Simulation summary

In experiments on bulk LiBO2 (P21/c), the optical gap is 7.56 eV (vacuum-UV transmission cutoff). According to HSE06@PBE, the (010) face of lithium metaborate (LiBO₂) in P2₁/c, #14 (6.6 Å thick film) has a theoretical band gap of 6.9 eV.